Experimental results

By experiment, one obtains for P2O5 (Pnma, Z = 4, diffraction) a unit-cell volume of 327 Å³.

By experiment, one obtains for LuFe2 (MgCu2 type, Fd-3m, Z = 8) a unit-cell volume of 376 Å³.